At the r²SCAN level, B20 MnSi (P2_13, cubic) shows a maximum local magnetic moment of 2.19 Bohr magnetons, a magnetization of 1.00 T, a Fermi-level spin polarization magnitude of 67 % and an energy change from FM to the most stable non-FM ordering of 59 meV per magnetic atom. Measurements on it find an ordered moment of 0.4 μB (cubic B20, for Mn, 0 K) and a saturation magnetisation of 0.205 T (B20, bulk).
At the r2SCAN+U level, KFeO2 (C222) shows a maximum local magnetic moment of 3.70 Bohr magnetons, a magnetization of 0.00 T and an energy change from FM to the most stable non-FM ordering of -306 meV per magnetic atom. Experiment gives KFeO2 (Pbca) an ordered moment of 3.91 μB (for Fe, neutron powder diffraction).
At the r²SCAN level, Li8Tc (R-3, rhombohedral) shows a maximum local magnetic moment of 2.49 Bohr magnetons, a magnetization of 0.00 T, a Fermi-level spin polarization magnitude of 0.0 % and an energy change from FM to the most stable non-FM ordering of -10 meV per magnetic atom.
At the r2SCAN+U+rVV10 level, Cl9Fe2Tl3 (P-3m1, trigonal) shows a maximum local magnetic moment of 3.96 Bohr magnetons, a magnetization of 0.00 T and an energy change from FM to the most stable non-FM ordering of -83 meV per magnetic atom.
At the r2SCAN+U level, MnO4W (Cmcm, orthorhombic) shows a maximum local magnetic moment of 4.20 Bohr magnetons, a magnetization of 0.00 T and an energy change from FM to the most stable non-FM ordering of -6 meV per magnetic atom. In the lab, MnO4W (P2/c) shows an ordered moment of 4.6 μB (for Mn, at a low temperature, by neutron powder diffraction, on a polycrystal).
At the r²SCAN level, Li2V2O5 (C2/m) (remark: the magnetic order is undecided) shows a maximum local magnetic moment of 1.12 Bohr magnetons, a magnetization of 0.27 T, a Fermi-level spin polarization magnitude of 100 % and an energy change from FM to the most stable non-FM ordering of 0.0 meV per magnetic atom.
At the r²SCAN level, H4RbTi (P-4m2, tetragonal) shows a maximum local magnetic moment of 0.59 Bohr magnetons, a magnetization of 0.00 T and an energy change from FM to the most stable non-FM ordering of -59 meV per magnetic atom.
At the r²SCAN level, Co3SSe2 (Cmme, orthorhombic) (remark: the magnetic order is undecided) shows a maximum local magnetic moment of 1.62 Bohr magnetons, a magnetization of 0.00 T and a Fermi-level spin polarization magnitude of 0.0 %.
At the GGA-PBE level, B3Mn4 (C2/c, monoclinic) shows a maximum local magnetic moment of 1.20 Bohr magnetons, a magnetization of 0.13 T and a Fermi-level spin polarization magnitude of 20 %.
According to r2SCAN+rVV10, PbRuO3 (Fd-3m) has a maximum local magnetic moment of 1.10 Bohr magnetons, a magnetization of 0.00 T, a Fermi-level spin polarization magnitude of 0.0 % and an energy change from FM to the most stable non-FM ordering of -111 meV per magnetic atom.
At the r²SCAN level, CaMn2P2 (P-3m1) shows a maximum local magnetic moment of 3.84 Bohr magnetons, a magnetization of 0.00 T and an energy change from FM to the most stable non-FM ordering of -404.7 meV per magnetic atom. When it is measured, the ordered moment is 4.2 μB (single crystal, for Mn, 6 K, single-crystal neutron diffraction).
At the HSE level, Cu2O4SrZn (I4mm, tetragonal) shows a maximum local magnetic moment of 0.67 Bohr magnetons and a magnetization of 0.00 T.
According to r2SCAN+rVV10, As2CrCsCu3 (Pnma, orthorhombic) has a maximum local magnetic moment of 3.19 Bohr magnetons, a magnetization of 0.00 T, a Fermi-level spin polarization magnitude of 0.0 % and an energy change from FM to the most stable non-FM ordering of -106 meV per magnetic atom.
According to r2SCAN+U, ClI3Mn2 (C2, monoclinic) has a maximum local magnetic moment of 4.33 Bohr magnetons, a magnetization of 0.00 T and an energy change from FM to the most stable non-FM ordering of -32 meV per magnetic atom.
At the r2SCAN+rVV10 level, IMnY (P-3m1, trigonal) shows a maximum local magnetic moment of 3.17 Bohr magnetons, a magnetization of 0.00 T, a Fermi-level spin polarization magnitude of 0.0 % and an energy change from FM to the most stable non-FM ordering of -463 meV per magnetic atom.
At the GGA-PBE level, FeGeSc (P-62m, hexagonal) shows a maximum local magnetic moment of 2.10 Bohr magnetons, a magnetization of 0.00 T, a Fermi-level spin polarization magnitude of 0.0 % and an energy change from FM to the most stable non-FM ordering of -28 meV per magnetic atom. Experimentally, FeGeSc (P-62m) has an ordered moment of 0.53 μB (hexagonal Fe2P-type, single crystal, for Fe, 4 K, single-crystal neutron diffraction).
According to r²SCAN, BiSc3 (P6_3/mmc, hexagonal) has a maximum local magnetic moment of 0.47 Bohr magnetons, a magnetization of 0.00 T, a Fermi-level spin polarization magnitude of 0.0 % and an energy change from FM to the most stable non-FM ordering of -5 meV per magnetic atom.
At the r2SCAN+rVV10 level, Cs2Co2Se2Cl (I4/mmm) (remark: the magnetic order is undecided) shows a maximum local magnetic moment of 2.23 Bohr magnetons, a magnetization of 0.32 T, a Fermi-level spin polarization magnitude of 71 % and an energy change from FM to the most stable non-FM ordering of 0.0 meV per magnetic atom.
At the r²SCAN level, CrF4K2 (I4/mmm, tetragonal) shows a maximum local magnetic moment of 3.15 Bohr magnetons, a magnetization of 0.41 T and an energy change from FM to the most stable non-FM ordering of 0.0 meV per magnetic atom.
At the r2SCAN+rVV10 level, Eu2F2HI (P-3m1, trigonal) shows a maximum local magnetic moment of 6.74 Bohr magnetons, a magnetization of 1.40 T and an energy change from FM to the most stable non-FM ordering of 1 meV per magnetic atom.
According to r2SCAN+U, BaCo4O7Tc (F-43m, cubic) has a maximum local magnetic moment of 2.37 Bohr magnetons, a magnetization of 0.00 T and an energy change from FM to the most stable non-FM ordering of -120 meV per magnetic atom.
At the r²SCAN level, FeCoIrAl (P4/nmm) shows a maximum local magnetic moment of 3.21 Bohr magnetons, a magnetization of 1.16 T, a Fermi-level spin polarization magnitude of 100 % and an energy change from FM to the most stable non-FM ordering of 69 meV per magnetic atom.
At the r²SCAN level, InMnY (P-62m, hexagonal) shows a maximum local magnetic moment of 4.26 Bohr magnetons, a magnetization of 0.26 T, a Fermi-level spin polarization magnitude of 27 % and an energy change from FM to the most stable non-FM ordering of -148 meV per magnetic atom.
At the r²SCAN level, Cs3CuF3I2 (P-1, triclinic) (remark: the magnetic order is undecided) shows a maximum local magnetic moment of 0.75 Bohr magnetons, a magnetization of 0.04 T and an energy change from FM to the most stable non-FM ordering of 0.0 meV per magnetic atom.